With HSE06 hybrid DFT, we obtain for a magnesium–vacancy defect pair (Mg<sub>Al</sub>–V<sub>Al</sub>) in θ-Al<sub>2</sub>O<sub>3</sub> (remark: the host may rearrange around Mg_Al–v_Al(+1); Mg_Al–v_Al can rearrange into a lower defect; the host may rearrange around v_Al(+1)) a pair binding energy (positive = bound) for (Mg<sub>Al</sub>-V<sub>Al</sub>)<sup>+1</sup> from Mg<sub>Al</sub><sup>0</sup> + V<sub>Al</sub><sup>+1</sup> of 0.61 eV.
Calculations on V vacancy in zircon-type ScVO4 in I41/amd with HSE06 hybrid DFT (remark: further charges may be stable) yield a full width at half maximum of the emission band at room temperature for electron capture at charge +2 of 0.88 eV.
Calculations on the Bi(0001)/BP(110) interface with r2SCAN+rVV10 with HSE06 band edges yield an E<sub>c</sub> − E<sub>F</sub> at the interface of 1.38 eV.
With r2SCAN meta-GGA, we obtain for LiNdGeO4 in Pbcn a vibrational frequency with the highest IR intensity of 733 1/cm, an I<sub>IR</sub> of the strongest band of 664 km/mol, an infrared intensity sum of 4731 km/mol and a wavenumber of the highest-lying longitudinal polar phonon of 836 1/cm.
Calculations on Li2Be2O3 in C2/c with r2SCAN meta-GGA yield an electron DOS effective mass of 0.73 m_0, a N<sub>c</sub> at room temperature of 1.6e+19 cm⁻³, an energy separation between the two lowest conduction bands of 0.92 eV, an effective hole mass of 3.8 m_0, a m<sub>h</sub>* (DOS) of 5.2 m_0 and a N<sub>v</sub> at room temperature of 3e+20 cm⁻³.
With r2SCAN+rVV10, we obtain for TlHCl<sub>2</sub> in I4/mcm, tetragonal an electron effective mass of 0.37 m_0.
Calculations on beta-TeO<sub>3</sub> (-3% biaxial strain in the (11-20) plane) with MACE-MPA-0 (machine-learned potential) yield a cell volume per atom of 11.6 Å³/atom. Measurements on unstrained TeO3 (R-3c) find a volume of 11.35 Å³/atom (diffraction).
With r2SCAN meta-GGA, we obtain for MgHfFe<sub>4</sub> in F-43m, cubic a plasma energy ħω_p of 3.79 eV, a square root of the mean-square Fermi velocity of 2.49 ×10⁵ m/s, a product of resistivity and mean free path of 11.4 ×10⁻¹⁶ Ω m² and a degree of spin polarization of the current of 43 %.
With r2SCAN+rVV10, we obtain for SeF in P1 a nearest-neighbour Se–F distance of 1.72 Å and a distance between nearest selenium atoms of 2.34 Å.
Calculations on cubic GaAs(100) deposited on tetragonal Sr<sub>3</sub>Ti<sub>2</sub>O<sub>7</sub>(001) with r2SCAN+rVV10 with HSE06 band edges yield a valence band step from Sr<sub>3</sub>Ti<sub>2</sub>O<sub>7</sub> to GaAs of 2.99 eV and a conduction band step from Sr<sub>3</sub>Ti<sub>2</sub>O<sub>7</sub> to GaAs of 0.840 eV.
With r2SCAN+U, we obtain for Mg<sub>3</sub>FeO<sub>4</sub> in C2/m, monoclinic a bulk modulus of 161 GPa. Experiment gives Mg0.75Fe0.25O (alloy, Fm-3m) a bulk modulus of 160 GPa (300 K, spin-crossover EOS refit).
With PBEsol+DMFT, we obtain for VFeCoGe in F-43m, cubic (on the lattice of VFeCoSi) a largest long-lived d-shell local moment in the paramagnetic state of 0.631 μB, an instantaneous d-shell moment (maximum over sites) of 1.780 μB and a quasiparticle mass enhancement of 2.049.
With r2SCAN meta-GGA, we obtain for KBaBi<sub>2</sub>CrTc<sub>3</sub>O<sub>12</sub> in R3, rhombohedral a heat of formation of -1.84 eV/atom.
With r2SCAN+rVV10, we obtain for Ba<sub>2</sub>YAg<sub>3</sub>Bi<sub>4</sub> in P-4m2, tetragonal an imaginary part of the dielectric constant due to interband transitions at 0.5 eV of 35, an imaginary part of the dielectric constant due to interband transitions at 0.75 eV of 9.6, an imaginary part of the dielectric constant due to interband transitions at 1 eV of 8.0, an imaginary part of the dielectric constant due to interband transitions at 1.25 eV of 5.7, an imaginary part of the dielectric constant due to interband transitions at 1.5 eV of 8.0 and an imaginary part of the dielectric constant due to interband transitions at 2 eV of 13.
With DFT (PBEsol), we obtain for WPO4F in C2/c (+2% biaxial strain in the (001) plane, other dimensions held) a calculated E<sub>g</sub> of 0.00 eV.
Calculations on fluorine replacing oxygen (F<sub>O</sub>) in TiSn<sub>7</sub>O<sub>16</sub> in Immm, orthorhombic (site 8l at 0 0.19 0.12, in the growth that favours it most) with r2SCAN with HSE06 band edges (remark: further charges may be stable) yield a charge-state +1 formation energy (E<sub>F</sub> at the VB maximum) of -2.65 eV and a charge-state 0 formation energy (E<sub>F</sub> at the VB maximum) of 0.10 eV.